L21 Cu₂MnAl was studied in GGA-PBEsol, where its V/N equals 12.5 A^3/atom. In experiments on it, the volume is 13.17 Å³/atom (diffraction).

SrCaPd₂O₆ (Amm2) (-2.4% uniaxial strain along [010]) was studied in r2SCAN meta-GGA, where its V/N equals 11.7 A^3/atom.

Within r2SCAN+rVV10, CsRb4SnP3 (P21/c) is found to have a V/N of 33.9 A^3/atom.

Gd2Te3 (Pnma) was studied in r2SCAN+rVV10, where its V/N equals 30.8 A^3/atom.

TiMo₃Si₂C₆ (P3m1) (+1.5% uniaxial strain along [0001]) was studied in r2SCAN meta-GGA, where its V/N equals 12.1 A^3/atom.

Hf₂Ni₂GaSb (I-42d) was studied in GGA-PBEsol, where its V/N equals 17.4 A^3/atom.

Sm₂TbIn₃Te₆ (C2/m) was studied in r2SCAN+rVV10, where its V/N equals 33.8 A^3/atom.

AuSb (Fm-3m) was studied in BEEF-vdW, where its V/N equals 24.6 A^3/atom.

Fe₁₀CoPd (C2/m) (-2% uniaxial strain along [010]) was studied in GGA-PBEsol, where its V/N equals 11.4 A^3/atom.

SnGeO₄ (Cmmm) was studied in r2SCAN+rVV10, where its V/N equals 10.6 A^3/atom.

Within r2SCAN meta-GGA, Co5Ge3 (C2/c) is found to have a V/N of 12.1 A^3/atom.

Within r2SCAN+rVV10, Tl₂PmTbSe₄ (P2/m) is found to have a V/N of 29.3 A^3/atom.

Ta₂O₅ (Cm) was studied in r2SCAN meta-GGA, where its V/N equals 12.8 A^3/atom. Experimentally, Ta2O5 (Pmmm) has a volume of 12.73 Å³/atom (diffraction).

Cu₇P (Fm-3m) was studied in GFN1-xTB (tight binding), where its V/N equals 13.7 A^3/atom.

Within r2SCAN meta-GGA, Y₂Au₂GeSi (P3m1) is found to have a V/N of 20.8 A^3/atom.

Within r2SCAN meta-GGA, LaY₂ScO (P4/mmm) is found to have a V/N of 24.5 A^3/atom.

Within PET-MAD-S 1.6 (machine-learned potential), NbGe (Immm) is found to have a V/N of 17.5 A^3/atom.

Within r2SCAN meta-GGA, RhPd2Pt (P4/mmm) is found to have a V/N of 14.8 A^3/atom.

LaYAuZn (F-43m) was studied in DFT-LDA, where its V/N equals 23.2 A^3/atom.

ScZrPdAu (F-43m) was studied in r2SCAN meta-GGA, where its V/N equals 19.0 A^3/atom.

Within r2SCAN meta-GGA, Sr₂Pt₃ZnSi₄ (P-4m2) is found to have a V/N of 18.4 A^3/atom.

Within HSE06 hybrid DFT, TiRhPtCu (Pmmm) is found to have a V/N of 13.7 A^3/atom.

CuMg7Sc16O32 (P-43m) was studied in r2SCAN0, where its V/N equals 11.8 A^3/atom.

Ce₃AsS₅Cl₂ (Cc) was studied in r2SCAN meta-GGA, where its V/N equals 24.6 A^3/atom.

NaPuO₃ (Pnma) was studied in r2SCAN meta-GGA, where its V/N equals 13.7 A^3/atom.

CeIrH₃ (Cmcm) was studied in r2SCAN meta-GGA, where its V/N equals 11.2 A^3/atom.

Within SCAN+rVV10, HfZrTi2Pd4Cu4Al4 (I-42m) is found to have a V/N of 14.6 A^3/atom.

TiTaCo₅Pt (Pmm2) was studied in HSEsol, where its V/N equals 11.6 A^3/atom.

In₂Ga₂S₃Se (Cm) was studied in rVV10, where its V/N equals 25.7 A^3/atom.

Within GGA-PBEsol, Zr2AlB6 (R-3m) is found to have a V/N of 9.6 A^3/atom.

Within r2SCAN meta-GGA, RbBrF₂ (R-3m) is found to have a V/N of 27.0 A^3/atom.

Within r2SCAN meta-GGA, Tl₃InSb₂Te₂Se₄ (P3m1) is found to have a V/N of 30.0 A^3/atom.